Calculated properties

Q: What does r2SCAN meta-GGA give for wurtz-kesterite GeLi2Se4Zn?
A: The hole mass (along b) is 0.51 m_e, the hole mass (normal to the ab plane) is 1.6 m_e and the hole mass (along a) is 2.1 m_e.

Task: estimate the r2SCAN+SOC result for Sc4Bi3Te in Cmmm.
Answer: volume 26.6 Å³/atom

Task: estimate the r2SCAN meta-GGA result for BaO3Zr in #74.
Answer: hydrostatic bulk modulus 160 GPa

Q: What does r2SCAN meta-GGA give for Gd2Ta2O7Cl2 in C2/m?
A: The energy above hull is 0.0 meV/atom, the cohesive energy is 6.84 eV/atom, the density is 7.67 g/cm³ and the formation energy with spin-orbit coupling is -3.260 eV/atom.

Task: estimate the vdW-DF result for a neutral P-site vacancy (site 1 of 4) in O6P2Pb in #14 (72-atom cell) (remark: doubtful).
Answer: calculated widest gap near the Fermi level 2.070 eV

Q: What does r2SCAN meta-GGA give for ClCu6O8Y in #225?
A: The unscreened plasma energy of free electrons is 1.34 eV, the lowest plasmon is 12.32 eV, the sunlight absorbed by an opaque piece is 73 %, the daylight through a 10 nm film is 58 % and the mean interband ε2 from 800 to 2500 nm is 7.4.

Experimentally, unstrained Ni3Fe (Pm-3m) has a volume of 11.14 Å³/atom (diffraction).
Task: estimate the HSE06 hybrid DFT result for L12 Ni3Fe in Pm-3m (-2% uniaxial strain along [110]).
Answer: volume 11.1 Å³/atom

Task: estimate the r2SCAN meta-GGA result for RbLaCr2O8 in P4/nnc.
Answer: mean Bader basin volume (Rb) 27.3 Å³, mean Bader basin volume (La) 18.1 Å³, mean Bader basin volume (Cr) 7.1 Å³ and mean Bader basin volume (O) 15.9 Å³

Q: What does r2SCAN meta-GGA give for O3PrSc in #62 (at 300 K)?
A: The lattice thermal conductivity is 5.6 W/(m K), the isotopically pure lattice thermal conductivity is 5.6 W/(m K), the lattice thermal conductivity in 100 nm grains is 3.3 W/(m K), the lattice thermal diffusivity is 2.2 mm²/s, the isochoric heat capacity is 2.53 MJ/(m³ K) and the heat capacity weighted anharmonic linewidth percent of frequency is 2.4.

Q: What does r2SCAN meta-GGA give for B2BaO6Zn2 in #19?
A: The bulk modulus is 77 GPa.

Task: estimate the r2SCAN meta-GGA result for Ni2SnTe in #187.
Answer: bulk modulus 115 GPa

Q: What does r2SCAN meta-GGA give for the (001) surface of Ba3Nb2S7 in #139?
A: The surface energy is 0.36 J/m2.

Q: What does r2SCAN+rVV10 with HSE06 band edges give for a hexagonal Co (10-10) contact to PbClF (001) (remark: this method failed a lab check: a barrier's change between two metals on one substrate)?
A: The electron barrier is 1.51 eV and the hole barrier is 2.78 eV.

Task: estimate the r2SCAN+rVV10 result for the ferroelectric orthorhombic HfO2 (100)/WSi2 (001) interface (remark: an idealized interface; this method failed its lab check).
Answer: inverse interface capacitance with frozen ions 0.4 m²/F and added equivalent oxide thickness with frozen ions 0.1 Å

Q: What does r2SCAN meta-GGA give for La4ZnGaN in Cmcm?
A: The field gradient Vzz (Zn) is 6.84 ×10²¹ V/m², the field gradient's asymmetry (Zn) is 0.02, the quadrupole coupling size (Zn) is 20.2 MHz, the highest NQR line (Zn) is 6.05 MHz, the field gradient Vzz (Ga) is 4.02 ×10²¹ V/m² and the field gradient's asymmetry (Ga) is 0.04.

Q: What does rVV10 give for a 2D sheet of AgS2 in #69 (3 layers)?
A: The cleavage energy is 0.43 J/m2.